DFT results

## ErVO4 (space group I41/amd)
revTPSS results
lattice parameter a: 7.098 Å
c lattice constant: 6.241 Å
measured: a = 7.1, c = 6.28 Å (powder XRD)

## rhombohedral Cd₅ZnSSe₅ (space group R3)
r²SCAN+SOC results
calculated bandgap: 1.2 eV

## rhombohedral In₄GaN₂Sb₃ (space group R3m)
PET-OMat-S (machine-learned potential) results
bulk modulus B: 46 GPa

## tetragonal ordered Hg₀.₅Cd₀.₅S (space group I4̄2d)
r²SCAN+rVV10 and r²SCAN results
highest longitudinal piezoelectric constant e: 0.59 C m⁻²
maximum longitudinal piezoelectric strain coefficient: 13.3 pC/N
maximum shear piezoelectric response d_shear: 25.0 pC/N
absolute value of the hydrostatic piezoelectric modulus dh: 0.0 pC/N
effective g33 along the optimum direction: 96.3 mV m/N
maximum k_t²: 2.9 %

## monoclinic V₄W₂Zn₃C₃ (space group C2/c)
r²SCAN results
n(C 2p) per atom summed over filled states: 3.3
barycentre of the filled part of the C 2p band referenced to the Fermi energy: -5.35 eV

## MnRhAuAl2 (space group I4mm)
r²SCAN results
volume per atom: 15 A^3/atom

## cubic Cs₆SiTeF₈ (space group Fm3̄m)
r²SCAN+rVV10 results
calculated bandgap: 3.1 eV

## triclinic RuAs₃O₉ (space group P1̄)
r²SCAN results
shear modulus of elasticity: 21.6 GPa
Young's modulus E: 48.2 GPa
Poisson's ratio: 0.11
density: 3.79 g/cm3
bulk modulus under hydrostatic loading: 17.0 GPa
universal anisotropic index: 2.4

## rhombohedral Pt₆Zn₈Ga (space group R3̄)
r²SCAN results
average Bader volume of Pt: 21.0 Å3
average Bader volume of Zn: 12.9 Å3
average Bader volume of Ga: 12.2 Å3

## orthorhombic Ca₂ZnBiSb (space group Cmc2₁)
r²SCAN+rVV10 results
root-mean-square displacement of Ca along one axis at 0 K: 0.057 Å
root-mean-square displacement of Zn along one axis at 0 K: 0.051 Å
root-mean-square displacement of Bi along one axis at 0 K: 0.038 Å
root-mean-square displacement of Sb along one axis at 0 K: 0.038 Å

## rhombohedral CuFe₂Rh₃S₈ (space group R3m)
r²SCAN+SOC results
magnetocrystalline anisotropy coefficient: 0.095 MJ/m³
anisotropy energy E_ani: 0.071 meV per magnetic atom

## monoclinic Ag₂CO₃ (space group P2₁/m), hole carriers
r²SCAN+SOC results
remark: The undoped crystal's own electrons and holes change the coefficient by 10 μV/K or more up to 10¹⁸ per cm³ at 600 K and up to 10¹⁹ at 900 K, and the second set's often at heavier doping and lower temperature too. Those values hang on the gap, and on giving electrons and holes the same relaxation time. r2SCAN usually makes a gap too narrow. HSE06 gives these bands a gap of 1.87 eV
thermoelectric power at 900 K and a carrier density of 1e+18 cm⁻³: 76 uV/K
thermoelectric power at 900 K and a carrier density of 1e+19 cm⁻³: 513 uV/K
thermoelectric power at 900 K and a carrier density of 1e+20 cm⁻³: 362 uV/K
thermoelectric power at 900 K and a carrier density of 1e+21 cm⁻³: 168 uV/K

## chalcopyrite LiGaTe₂ (space group I4̄2d)
r²SCAN+rVV10 results
n(Ga 4s) per atom summed over filled states: 1.1
occupied Ga 4s band centre relative to the VBM: -6.76 eV
n(Ga 4p) per atom summed over filled states: 1.9
n(Te 5s) per atom summed over filled states: 1.7
occupied Te 5s band centre relative to the VBM: -10.61 eV
n(Te 5p) per atom summed over filled states: 4.5

## Mn2CrGeS6 (space group R3), neutral S vacancy (site 2 of 2), 30-atom cell
GGA-PBEsol results
mean radial shift ⟨Δr⟩ of the defect's first neighbours (negative if inward): -0.208 Å
max. displacement of host atoms: 0.933 Å

## Ti₂CF₂ MXene
r²SCAN results
density: 4.22 g/cm3
atomisation energy per atom: 6.16 eV per atom
DOS at EF: 0.394 per eV per atom

## monoclinic Cu₂HfSeS₂ (space group C2/m)
r²SCAN results
ΔHf: -1.0 eV per atom